r2SCAN gives InCdZnNaS₄ in P1 (P1 order with 60% unlike pairs) a volume of 24 Å³/atom.
r2SCAN gives Ni₂ScY in Fm-3m a volume of 17 Å³/atom.
r2SCAN+U+rVV10 predicts that Ca3NiCl8 in R-3m has a volume of 26 Å³/atom.
PBEsol gives AlN in P4₂/mnm a volume of 11 Å³/atom. Experimentally, AlN (P63mc) has a volume of 10.43 Å³/atom (diffraction).
r2SCAN predicts that Pd₇Ni₂Ca₃ in R-3m has a volume of 18 Å³/atom.
r2SCAN gives BiAgFr₂F₆ in Fm-3m a volume of 21 Å³/atom.
r2SCAN predicts that NbTaSc₂O₈ in P2 has a volume of 12 Å³/atom.
BLYP predicts that TiZn2Sb in P4/mmm has a volume of 19 Å³/atom.
r2SCAN gives Ni₂ZrSc in Fm-3m a volume of 16 Å³/atom.
r2SCAN+rVV10 gives LiSH in Ama2 a volume of 15 Å³/atom. As measured, it has a volume of 15.90 Å³/atom (diffraction).
r2SCAN predicts that BiHo₂Li₃Se₆ in C2/m has a volume of 23 Å³/atom.
r2SCAN+rVV10 gives MgAs₂Te₄ in R-3m a volume of 28 Å³/atom.
optB86b-vdW gives GaZnRhIr in F-43m a volume of 14 Å³/atom.
r2SCAN gives SnPd₂La₂ in P4/mbm a volume of 25 Å³/atom.
Stillinger-Weber (force field) predicts that Hg₅CdS₄Te₂ in P3m1 (+2% uniaxial strain along [11-20]) has a volume of 28 Å³/atom.
PET-OMat-S (machine-learned potential) predicts that Cu3Au-type Cu₃Pd has a volume of 13 Å³/atom. Experimentally, it has a volume of 12.56 Å³/atom (diffraction).
r2SCAN+U gives Ca2TiVO6 in P21/c a volume of 11 Å³/atom.
rev-vdW-DF2 predicts that NbMo₂TiTe₈ in Pmm2 has a volume of 26 Å³/atom.
r2SCAN gives Ru₄Bi₃SrO₁₄ in C2 a volume of 13 Å³/atom.
r2SCAN gives Mg₂SrBaF₈ in I-4 a volume of 15 Å³/atom.
r2SCAN gives Cd₄MgTe₅ in I-4m2 (-3% biaxial strain in the (001) plane) a volume of 34 Å³/atom.
r2SCAN predicts that Mn2Fe4SiGe in P4/mmm (1 + 1 superlattice) (remark: doubtful) has a volume of 12 Å³/atom.
r2SCAN predicts that Nb₄Ti in I4/m has a volume of 18 Å³/atom.
r2SCAN+rVV10 gives Pr₃GeN in Pm-3m a volume of 24 Å³/atom.